Formula	Space group	System	Functional	Remark	Result	experiment
CaGd2Cu2Al7	R-3m	-	r²SCAN	-	number of electrons in occupied 3p states per Al atom 2.4; centroid of the occupied Al 3p PDOS (E$_{F}$ = 0) -3.09 eV	-
InSb-IV	Cmcm	+2.4% uniaxial strain along [100]	PET-OMat-S (machine-learned potential)	doubtful: it relaxed to a cell whose proportions differ from the given one's by over 8%	average volume per atom 30.1 Å^3/atom	unstrained InSb (F-43m): volume = 34.12 Å³/atom (diffraction)
LiCa$_{2}$YSe$_{4}$	P2/m	-	r²SCAN	-	electron effective mass m* 0.44 m0	-
RbTl2MoBr6	P21/c	-	r2SCAN+U+rVV10	-	number of electrons in occupied 4p states per Rb atom 6.0; mean energy of the filled rubidium 4p states measured from the valence band edge -9.96 eV; number of electrons in occupied 6s states per Tl atom 1.9; mean energy of the filled thallium 6s states measured from the valence band edge -3.66 eV; number of electrons in occupied 6p states per Tl atom 0.8; number of electrons in occupied 4d states per Mo atom 4.6	-
C6H20N4Si	P-1	-	r2SCAN+rVV10	-	average volume per atom 8.3 Å^3/atom	volume = 8.82 Å³/atom (153 K, diffraction)
CaCu$_{9}$Sn$_{2}$	P4/mbm	-	r²SCAN	-	abs. cross section per particle volume (small sphere in water, 400–700 nm) 16 μm²/μm³; abs. cross section per particle volume (small sphere in water, 700–1350 nm) 4.1 μm²/μm³	-
ScVCo$_{2}$Sb$_{2}$	Pmn2$_{1}$	-	r2SCAN shifted to the HSE06 gap	-	long-wavelength refractive index 4.35; high-frequency relative permittivity 19.0; real part of the complex refractive index at 589 nm 5.84; long-wavelength refractive-index anisotropy 0.039; double refraction for 589 nm light 0.389; direct absorption edge (α = 1 μm⁻¹) 1.52 eV	-
Zn$_{2}$MnTe$_{3}$	P3m1	-	r2SCAN+rVV10	-	ΔE to next VB (same spin) 0.13 eV	-
Y3SbO3	C2/m	holes	r2SCAN with spin–orbit coupling	The undoped crystal's own electrons and holes change the coefficient by 10 μV/K or more up to 10¹⁸ per cm³ at 600 K and up to 10¹⁹ at 900 K, and the second set's often at heavier doping and lower temperature too. Those values hang on the gap, and on giving electrons and holes the same relaxation time. r2SCAN usually makes a gap too narrow. HSE06 gives these bands a gap of 0.95 eV	peak relaxation-time-normalized power factor at room temperature 19 ×10¹⁰ W/(m K² s); peak relaxation-time-normalized power factor at 600 K 43 ×10¹⁰ W/(m K² s); peak relaxation-time-normalized power factor at 900 K 66 ×10¹⁰ W/(m K² s)	-
La$_{4}$PTeS$_{2}$	P2/m	-	r2SCAN+rVV10	-	abs. cross section per particle volume (small sphere in water, 400–700 nm) 14 μm²/μm³; abs. cross section per particle volume (small sphere in water, 700–1350 nm) 25 μm²/μm³	-
Li$_{8}$SiO$_{6}$ (octalithium silicate)	P6$_{3}$cm	-	r²SCAN	-	number of electrons in occupied 3p states per Si atom 0.9; mean energy of the filled silicon 3p states measured from the valence band edge -4.35 eV; number of electrons in occupied 2p states per O atom 5.4; mean energy of the filled oxygen 2p states measured from the valence band edge -2.00 eV	-
BaSrZr2O6	Imm2	-	r²SCAN	-	magnetic moment per atom 0.00 μ_B/atom	-
Mn$_{3}$Fe$_{2}$Si$_{3}$	P6$_{3}$/mcm	-	PBEsol+DMFT at 600 K with a fixed double counting	-	magnetic-ion contribution to the states at the poorer edge of the DMFT gap (0 if there is no gap or a wide band sets it) 0.00 %; mean persistent Mn moment (DMFT) 2.40 μ_B	-
C$_{8}$H$_{11}$Cl$_{2}$CuN$_{2}$	P$\bar{1}$	-	r2SCAN+rVV10	-	dE_g/dP -14.6 meV/GPa; theoretical band-gap deformation potential dE_g/d ln V 0.24 eV; theoretical direct band gap deformation potential ∂E$_{g}$,dir/∂ln V 0.15 eV; modulus of hydrostatic compression 16.7 GPa	-
cubic GaAs(111)B/trigonal CaZn$_{2}$As$_{2}$(0001) interface	-	-	r2SCAN+rVV10	-	work of interfacial separation 1.05 J m⁻²; shortest interatomic distance across the interface 2.40 Å; potential step due to the interface dipole 0.37 eV	-
BaSi(AsO4)2	C2/m	-	r²SCAN	-	m$_{e}$* along b 0.42 m0; effective mass of electrons at an angle of 9° to the normal of the (100) plane 0.52 m0; effective mass m$_{n}$* for electrons 9° away from the c axis 0.56 m0	-
KAlSnS$_{4}$	I$\bar{4}$	-	HSE06	-	theoretical energy gap 4.03 eV	-
CaZrS$_{3}$ (calcium zirconium sulfide)	Pnma	-	r²SCAN	-	c-axis hole effective mass 0.79 m0; a-axis hole effective mass 0.96 m0; hole effective mass along the b axis 1.3 m0	-
B2 HfCo	-	-	r2SCAN with spin–orbit coupling	-	hafnium orbital moment m$_{orb}$ for S ∥ a -0.012 μ_B; cobalt orbital moment m$_{orb}$ for S ∥ a 0.067 μ_B	-
Cu/In$_{2}$AsP(110) Schottky junction	-	-	r²SCAN	-	interfacial energy σ 0.97 J m⁻²	-
SrMgPt$_{2}$Zn	I$\bar{4}$m2	-	r²SCAN	metallic, and in good metals electrons carry most of the heat	electronic thermal conductivity from the Wiedemann–Franz law at room temperature 66 W/m-K; bulk-to-shear modulus ratio 2.89; speed of sound (longitudinal) 3.72 km/s; transverse speed of sound 1.81 km/s; mean sound velocity v$_{m}$ 2.03 km/s; Debye temperature θ$_{D}$ 221 K; κ$_{ph}$,min 0.55 W/m-K	-
C$_{15}$H$_{13}$ClN$_{2}$O$_{2}$S	P$\bar{1}$	-	r2SCAN+rVV10	-	closest H–N contact distance 1.02 Å; closest C–H contact distance 1.08 Å; closest C–O contact distance 1.23 Å; closest C–N contact distance 1.34 Å; smallest carbon–carbon separation d$_{min}$ 1.38 Å; closest C–S contact distance 1.68 Å	-
Ta$_{2}$CrFe	Pm$\bar{3}$m	-	TM	-	density of states within about 0.4 eV of the Fermi energy 0.662 states/eV per atom; spin polarization P close to the Fermi level 27.60 %; largest on-site spin moment 0.910 μ_B	-
CdZnSe$_{2}$	Pmn2$_{1}$	-	HSE06 with spin–orbit coupling	-	intrinsic Seebeck coefficient along the a axis at 900 K -596 uV/K; intrinsic Seebeck coefficient along the b axis at 900 K -843 uV/K; Seebeck coefficient along c at zero doping and T = 900 K -842 uV/K	-
Ca2Ga2O2Se3	P-3m1	-	r2SCAN+rVV10	-	vibrational free energy at 50 K 41 meV per atom; vibrational free energy at 100 K 38 meV per atom; vibrational free energy at 200 K 22 meV per atom; vibrational free energy at 298 K -3 meV per atom; vibrational free energy at 600 K -123 meV per atom; vibrational free energy at 1000 K -340 meV per atom	-
ZnAl$_{4}$As$_{4}$Te	R3m	-	MACE-MPA-0 (machine-learned potential)	-	heat of formation -0.46 eV/atom	-
Sr$_{8}$In$_{2}$Ga	C2/m	-	r²SCAN	-	mean atoms-in-molecules (AIM) basin volume for Sr 28.0 Å3; mean atoms-in-molecules (AIM) basin volume for In 73.7 Å3; mean atoms-in-molecules (AIM) basin volume for Ga 71.9 Å3	-
Ta$_{2}$RuPdSn$_{2}$	I$\bar{4}$2d	-	r²SCAN	-	incompressibility 171 GPa	-
HfTaSiGe	P21/m	-	r²SCAN	-	average distance from the Ta site to its 7 nearest neighbors 2.695 Å	-
Fe$_{2}$(HPO$_{3}$)F$_{2}$	Pnma	-	HSE06	-	high-frequency relative permittivity 2.77; index of refraction 1.66; birefringence 0.066; reflectance in the transparent region below the gap 0.062; electronic part of the polarisability (α$_{el}$) 9.00 Å³ per formula unit	-
CuMg$_{9}$O$_{10}$	C2/m	-	r²SCAN	-	average volume per atom 9.3 Å^3/atom	-
PoO2	Fm-3m	(211) surface	r²SCAN	perhaps lowered by a distortion	γ$_{surf}$ 0.60 J m⁻²	-